DFT results

## hexagonal LaZn$_5$(10$\bar{1}$0)/cubic CsPbBr$_3$(100) interface
r2SCAN+rVV10 results
remark: this method failed a lab check: work of separation
work of separation (WoS): 1.25 J/m2

## Ag$_3$In$_2$(AsO$_4$)$_3$ (C2/c)
DFT (r2SCAN) results
electron effective mass m*: 0.32 m_e

## SrNb$_8$O$_{14}$ (Pbam)
AMSET without the carriers' screening of phonons (r2SCAN's bands fitted to HSE06's, with spin-orbit coupling) results
AMSET-calculated hole mobility μ$_h$ at 600 K: 1 cm²/Vs
AMSET-calculated p-type power factor maximized over carrier concentration at 600 K: 2.4 μW/(cm K²)
p-type Seebeck coefficient S (10¹⁹ cm⁻³, 600 K, AMSET): 568 uV/K
p-type zT_max at 600 K for an assumed κ$_{lat}$: 0.14
hole mobility μ$_h$ at 600 K along the second-highest-mobility axis (AMSET): 0.0 cm²/Vs
Fröhlich scattering rate for holes in the pristine material at 600 K: 353.1 per ps

## Sr$_2$InHfO$_6$ (P2$_1$/c)
DFT (r2SCAN) results
ρλ along the worst axis: 41.1 ×10⁻¹⁶ Ω m²
transport spin polarization P$_t$: -100 %

## fcc Cu, at 600 K
DFT (r2SCAN) results
median free path of the heat carriers: 4.0 nm
v$_{median}$ of heat-carrying phonons: 2.5 km s⁻¹
median τ of heat-carrying phonons: 1.4 ps

## KLaS2 (R-3m), Cl on S's site, in the growth that favours it most
r2SCAN+rVV10 with HSE06 band edges results
formation energy with the Fermi level at midgap: -0.43 eV

## Sn$_4$SeS$_3$ (Pm)
r2SCAN and r2SCAN+rVV10 results
remark: signs depend on the cell's orientation
electro-optic coefficient r$_{33}$: 3.40 pm/V
electro-optic coefficient r$_{11}$: 2.42 pm/V
electro-optic coefficient r$_{62}$: 1.38 pm/V
electro-optic coefficient r$_{21}$: 1.38 pm/V
electro-optic coefficient r$_{13}$: 1.30 pm/V
electro-optic coefficient r$_{23}$: 0.62 pm/V

## ZrCoGa (P$\bar{6}$2m)
DFT (r2SCAN) results
atomic volume: 15.5 Å³/atom

## VAs$_3$O$_9$ (Cc)
hybrid DFT (HSE06) results
maximum absolute site-projected moment within V spheres: 1.54 μ_B

## TiAu$_3$ (Pmmn)
EAM (force field) results
remark: without LO-TO splitting
highest phonon wavenumber at q = 0 (without LO–TO splitting): 187 cm-1

## monoclinic HfO2 (P21/c)
hybrid DFT (HSE06) results
lattice thermal conductivity along the most conductive direction at 300 K from the Boltzmann transport equation with HSE06: 13.23 W/m·K

## (0 1 0) Ag$_2$CdSiS$_3$Te surface (Cm), 15.7 Å film
DFT-PBEsol results
surface electron affinity (EA): 4.42 eV

## SrMg$_2$As$_2$ (P$\bar{3}$m1)
DFT (r2SCAN) results
heat of formation: -1.16 eV per atom

## C$_{19}$H$_{14}$NOPS (P$\bar{1}$)
r2SCAN+rVV10 results
number of electrons in occupied 2p states per O atom: 5.0
band center ε_2p − E$_{VBM}$ of occupied O states: -2.14 eV
number of electrons in occupied 2p states per N atom: 3.5
band center ε_2p − E$_{VBM}$ of occupied N states: -3.48 eV
number of electrons in occupied 3p states per S atom: 3.8
band center ε_3p − E$_{VBM}$ of occupied S states: -3.21 eV

## Ni$_5$Zn$_2$AlB$_2$ (P4/mbm)
DFT (r2SCAN) results
ε$_2$ at 0.5 eV excluding the intraband (Drude) term: 75
ε$_2$ at 0.75 eV excluding the intraband (Drude) term: 55
ε$_2$ at 1 eV excluding the intraband (Drude) term: 46
ε$_2$ at 1.25 eV excluding the intraband (Drude) term: 32
ε$_2$ at 1.5 eV excluding the intraband (Drude) term: 19
ε$_2$ at 2 eV excluding the intraband (Drude) term: 12

## Y2Sc2GaN5 (Immm), on the lattice of Y2Sc2InN5
DFT-PBEsol results
calculated VBM–CBM gap: 0.42 eV

## (1 1 1) Ru$_2$VSi surface (P4/mmm)
DFT (r2SCAN) results
work function φ: 4.16 eV

## Sr$_4$AsPBr$_2$ (P2/m)
r2SCAN+rVV10 shifted to the HSE06 gap results
calculated absorption onset relative to the band gap: 0.19 eV
photon energy hν at the 10 per micron onset of direct absorption: 2.59 eV
absorption coefficient at 589 nm from direct transitions: 0.14 per μm
ideal PCE at 0.5 μm absorber thickness (direct transitions only): 16.7 %

## K$_3$AcPu$_2$O$_9$ (P3m1)
r2SCAN shifted to the HSE06 gap results
calculated absorption onset relative to the band gap: 0.45 eV
photon energy hν at the 10 per micron onset of direct absorption: 2.94 eV
absorption coefficient at 589 nm from direct transitions: 0.00 per μm
ideal PCE at 0.5 μm absorber thickness (direct transitions only): 4.4 %

## CuMgO2 (I41/amd)
r2SCAN+U results
number of electrons in occupied 3d states per Cu atom: 9.3
band center ε_3d − E$_{VBM}$ of occupied Cu states: -3.35 eV
number of electrons in occupied 2p states per O atom: 5.4
band center ε_2p − E$_{VBM}$ of occupied O states: -2.54 eV

## SrCaNi$_2$In$_4$ (Amm2)
DFT (r2SCAN) results
bulk resistivity at room temperature: 20.0 μΩ cm

## Sn$_3$F$_8$ (P2$_1$/c), holes
HSE06+SOC results
thermoelectric power (TEP) at 900 K with doping of 1e+18 per cubic centimetre: 789 uV/K
thermoelectric power (TEP) at 900 K with doping of 1e+19 per cubic centimetre: 590 uV/K
thermoelectric power (TEP) at 900 K with doping of 1e+20 per cubic centimetre: 392 uV/K
thermoelectric power (TEP) at 900 K with doping of 1e+21 per cubic centimetre: 195 uV/K

## Ti$_8$AgZn$_3$ (P4/mmm)
DFT (r2SCAN) results
average imaginary part of the interband relative permittivity (800–2500 nm): 29

## CaCuPtSi$_2$ (I$\bar{4}$m2)
PET-OMAD-S (machine-learned potential) results
lowest q = 0 optical phonon frequency ν$_{opt}$ (minus sign if imaginary): 99.50 cm-1

## LaDy$_3$S$_6$ (P2$_1$/m)
DFT (r2SCAN) results
shortest Dy–S distance: 2.66 Å
shortest La–S distance: 2.94 Å

## LuTaS$_4$ (C2/c)
PET-MAD-S 1.6 (machine-learned potential) results
lowest q = 0 optical phonon frequency ν$_{opt}$ (minus sign if imaginary): 69.16 cm-1

## RbNaNpCl5 (C2/c)
r2SCAN+U results
atomic volume: 34.4 Å³/atom

## WTe$_2$ (Cmce)
DFT (LDA) results
calculated VBM–CBM gap: 0.00 eV
experiment: WTe2 (1T' monolayer, Pmn21): band gap = 0.06 eV (monolayer, film, doped, ARPES)

## MnGeBr$_4$ (C2/m)
hybrid DFT (HSE06) results
calculated VBM–CBM gap: 3.39 eV

## Sc$_3$Ga$_2$ (P4/mbm)
DFT (r2SCAN) results
net spin moment: 0.00 μB/atom

## Sc$_4$SeS$_5$ (C2/m), at 300 K
DFT (r2SCAN) results
lattice thermal conductivity along the a axis: 4.7 W/m·K
lattice thermal conductivity along [010]: 8.3 W/m·K
LTC along the c-axis: 3.0 W/m·K

## ScHf$_5$ (P$\bar{6}$2m)
r2SCAN+rVV10 results
r2SCAN+rVV10 work of adhesion W$_{ad}$ with Mg(0001): 2.73 J/m2
r2SCAN+rVV10 wetting ratio with Mg(0001): 1.926